First-principles data

formula  symmetry  theory  remark  result  measured
tetragonal AlCuNb  I4mm  PBEsol  -  bulk modulus 161 GPa  -
RhTe(10-11) (P63/mmc) on a La2O3(01-11) (P-3m1) substrate  -  r2SCAN+rVV10  this method failed a lab check: work of separation  work of separation 0.875 J/m²  -
trigonal Bi2Ge2Se5  P-3m1  r2SCAN+rVV10  -  quadrupole coupling size (Ge) 0.781 MHz; highest NQR line (Ge) 0.130 MHz  -
cubic O2U  Fm-3m  r2SCAN+U  -  elastic constant (C11) 379 GPa; elastic constant (C12) 117 GPa; elastic constant (C44) 65.4 GPa  C11 396 GPa (cubic, single crystal, 298 K), C12 121 GPa (cubic, single crystal, 298 K), C44 59.7 GPa (experiment of Fritz)
triclinic K4O5Pu  P-1  r2SCAN  -  sizes of spin moments (with spin-orbit coupling, Pu) 1.84 μB; net spin moment (with spin-orbit coupling) 1.87 μB per formula unit  -
monoclinic In17Li3N18  Pm  r2SCAN  -  density 6.57 g/cm³; energy above competing phases 24 meV/atom; cohesive energy 3.60 eV/atom  -
monoclinic La2Ni2Y3  C2/m  r2SCAN  -  volume 27.2 Å³/atom  -
Rb2ScPu3O12  C2  r2SCAN  -  energy above hull 78 meV/atom; cohesive energy 5.40 eV/atom; density 5.92 g/cm³; formation energy with spin-orbit coupling -2.752 eV/atom  -